Computed values

When YBe<sub>2</sub>Al<sub>2</sub> (I4/mmm) is calculated with GGA-PBEsol, the ρ(300 K) for 8 nm × 8 nm wire is 27.5 uOhm cm.

When TaI3Br2 (P63/mmc) is calculated with r²SCAN+rVV10, the lowest optical phonon frequency at Γ is -17 1/cm and the wavenumber of the highest vibrational mode at the Brillouin zone center with TO–LO splitting is 261 1/cm.

We ran GGA-PBEsol on Ag<sub>2</sub>CuSn (I-4m2) and found that its lowest zone-centre optic mode frequency (negative when imaginary) is 89.70 1/cm, its phonon resistivity ρ<sub>ph</sub> perpendicular to c at T = 300 K is 8.191 uOhm cm, its c-axis electron-phonon resistivity at 300 K is 13.61 uOhm cm, its electron-phonon coupling strength λ is 0.333 and its electronic MFP λ<sub>e</sub> (T = 300 K) is 13.72 nm.

When LiTl2VCl6 (P-3m1) is calculated with r²SCAN+U+rVV10, the volume per atom is 24 A^3/atom.

We ran r²SCAN+rVV10 on Cs2S (P-3m1) and found that its net spin moment is 0.0 μB per atom.

When LiBO2 (R-3) is calculated with r²SCAN, the volume per atom is 10 A^3/atom. As measured, LiBO2 (P21/c) has a volume of 9.26 Å³/atom (diffraction).

When La<sub>6</sub>Mg<sub>2</sub>Ag (P-62m) is calculated with r²SCAN, the ρ is 5.66 g cm⁻³ and the cohesive energy E<sub>c</sub> is 3.40 eV per atom.

We ran derived from perturbation theory for the dielectric response (r²SCAN) on Ba<sub>2</sub>ZrO<sub>3</sub>F<sub>2</sub> (I-4m2) and found that its highest principal index of refraction is 1.93 and its largest principal Born effective charge of Zr is 6.29 e.

We ran HSEsol on CaAl<sub>2</sub>Se<sub>4</sub> (I422) and found that its theoretical band gap is 3.7 eV.

When ScNiSn (P6<sub>3</sub>mc) is calculated with r²SCAN, the ρ is 6.76 g cm⁻³, the decomposition energy (negative if stable) is 16 meV/atom, the cohesive energy E<sub>c</sub> is 4.61 eV per atom and the DOS at E<sub>F</sub> is 0.86 per eV per atom.

When yttrium diboride (I4/mmm) is calculated with r²SCAN, the ρ is 3.865 g cm⁻³, the average distance from each atom to its closest neighbor is 1.886 Å, the unit-cell parameter a is 3.756 Å, the c-axis lattice parameter is 6.732 Å and the average B-site bond length (first coordination sphere) is 1.528 Å. When YB2 (AlB2 type, P6/mmm) is measured, the density is 5.07 g/cm³ (calculated from lattice constants, X-ray density).

When a 2D sheet of HfSTe (parallel-stacked bilayer, S on top of Hf) is calculated with LDA, the D(E) averaged from about 0.2 eV below to about 0.2 eV above E<sub>F</sub> is 0.351 states/eV per atom.

When Ba2Co2O5 (I4/mmm) is calculated with r²SCAN, the net spin moment is 0.0 μB per atom.

When CoFe(AsO4)2 (P-4) is calculated with r²SCAN+U, the formation energy from the elements is -1.4 eV per atom.

We ran AM05 on perovskite potassium tantalate (external pressure of 6 GPa) and found that its theoretical lowest direct bandgap is 2.738 eV. Experimentally, KTaO3 (Pm-3m) at ambient pressure has a smallest direct gap of 4.15 eV (295 K, spectroscopic ellipsometry).

We ran HSE on BeNH (P4/nmm) and found that its theoretical band gap is 4.7 eV.